HgSc2O4 (space group Fd-3m) by HSE06 hybrid DFT => atomic volume 13.3 A^3/atom
W2ReB (space group Pnma) by r2SCAN meta-GGA => atomic volume 13.0 A^3/atom
K2MoO4 (space group Pnma) by r2SCAN meta-GGA => atomic volume 18.8 A^3/atom [experiment: K2MoO4 (C2/m): volume = 18.21 Å³/atom (diffraction)]
B2AlN3 (space group I-4m2) by DFT (PBE) => atomic volume 7.4 A^3/atom